DFT results

rhombohedral antimony arsenide in R3m | r²SCAN+rVV10 | cell volume per atom 26 Å³/atom; vs measured: SbAs (R-3m): volume 25.35 Å³/atom (diffraction)
tetragonal barium chromate in I4₁/amd | PET-OMat-S (machine-learned potential) | cell volume per atom 18 Å³/atom; vs measured: BaCrO4 (Pnma): volume 15.38 Å³/atom (diffraction)
orthorhombic lithium disilicate in Pbcn | r2SCAN | cell volume per atom 11 Å³/atom; vs measured: volume 11.06 Å³/atom (diffraction)
monoclinic Au₂O₄Sn in C2 | r²SCAN+rVV10 | cell volume per atom 13 Å³/atom
Gd0.25Y0.75TaO4 in C2/c, random alloy | r2SCAN | cell volume per atom 12 Å³/atom
orthorhombic CdS₂Zn in Pmn2₁ | PBEsol | cell volume per atom 22 Å³/atom
rhombohedral cadmium cyanamide in R3̄m | LDA | cell volume per atom 13 Å³/atom; vs measured: volume 13.10 Å³/atom (diffraction)
monoclinic Co₃MnPt₂ in C2/m, ε_[010] = +1.5%, uniaxial | PET-OMat-S (machine-learned potential) | cell volume per atom 12 Å³/atom